First-principles data

r2SCAN predicts that Nb₂CN (R3m) has an average volume per atom of 11 Å^3/atom.
r2SCAN gives C14 Laves phase ThTc₂ an average volume per atom of 19 Å^3/atom.
PBEsol gives SrPd₂Be₂ (I4/mmm) an average volume per atom of 17 Å^3/atom.
r2SCAN gives Cs₆AuO₂Br (P6̄m2) an average volume per atom of 38 Å^3/atom.
PBE predicts that Cd₂WC₂ (Imm2) has an average volume per atom of 19 Å^3/atom.
PBE predicts that YAu₂Be₂ (I4/mmm) (treated as non-magnetic) has an average volume per atom of 17 Å^3/atom.
Measurements on Li2S (Fm-3m) find a volume of 15.62 Å³/atom (diffraction). r2SCAN predicts that antifluorite Li2S (Fm-3m) has an average volume per atom of 16 Å^3/atom.
r2SCAN predicts that Tl3MnFeS4 (Cmm2) has an average volume per atom of 26 Å^3/atom.
r2SCAN predicts that K2SiTe3 (P-1) has an average volume per atom of 39 Å^3/atom.
PBEsol predicts that Ni₃Sc₂S₂ (R3̄m) has an average volume per atom of 15 Å^3/atom.
When unstrained YPt3 (Pm-3m) is measured, the volume is 16.84 Å³/atom (diffraction). r2SCAN predicts that L12 YPt₃ (Pm3̄m) ((001) in-plane biaxial strain of +1%) has an average volume per atom of 17 Å^3/atom.
r2SCAN gives HfAs (Fm3̄m) an average volume per atom of 20 Å^3/atom.